{"compound": "perovskite LaNiO3", "space_group": "R-3c, #167", "system": "double counting: following, kelvin: 600", "method": "PBEsol+DMFT at 600 K, paramagnetic", "paramagnet's gap by DMFT [eV]": 0.0, "mass enhancement by DMFT": 2.9, "electronic heat capacity coefficient γ by DMFT, per formula unit [mJ/(mol K²)]": 11.8, "paramagnet's largest lasting local moment along one axis by DMFT [μB]": 0.6, "largest instantaneous local moment along one axis by DMFT [μB]": 1.38, "experimental value": "LaNiO3 (R-3c): band gap 0 eV (a metal, no gap), Sommerfeld coefficient 11.7 mJ/(mol K²) (on a single crystal)"}